Simulation summary

calcium magnesium orthosilicate olivine
functional: DFT (r2SCAN)
κL along a at room temperature (BTE, r2SCAN): 5.08 W/(m K)
κL along b at room temperature (r2SCAN, phonon BTE): 7.75 W/(m K)
c-axis lattice thermal conductivity at room temperature from the Boltzmann transport equation with r2SCAN: 7.66 W/(m K)
phonon mean free path at which the normalized cumulative κL reaches 0.5 (BTE with r2SCAN, T = 300 K): 25.6 nm
κL (avg., isotopically pure, 300 K, r2SCAN-BTE): 6.93 W/(m K)
four-phonon scattering fraction for heat-carrying modes at room temperature from the Boltzmann transport equation with r2SCAN: 5.1 %
measured: thermal conductivity = 3.31 W/(m K) (polycrystal, 98.3% dense, 308 K, steady state on a machined disk), thermal conductivity = 3.18 W/(m K) (monticellite, 298 K)

orthorhombic yttrium gold oxide Y3AuO [Cmcm]
functional: r2SCAN+rVV10
remark: without scattering by electrons; metallic, and in good metals electrons carry most of the heat; the lattice part leaves out scattering by electrons, so may be too high
κL along a at room temperature (BTE, r2SCAN): 3.39 W/(m K)
κL along b at room temperature (r2SCAN, phonon BTE): 2.18 W/(m K)
c-axis lattice thermal conductivity at room temperature from the Boltzmann transport equation with r2SCAN: 2.24 W/(m K)
κL (avg., isotopically pure, 300 K, r2SCAN-BTE): 2.60 W/(m K)
highest principal lattice thermal conductivity (LTC) at room temperature from an r2SCAN phonon BTE calculation: 3.39 W/(m K)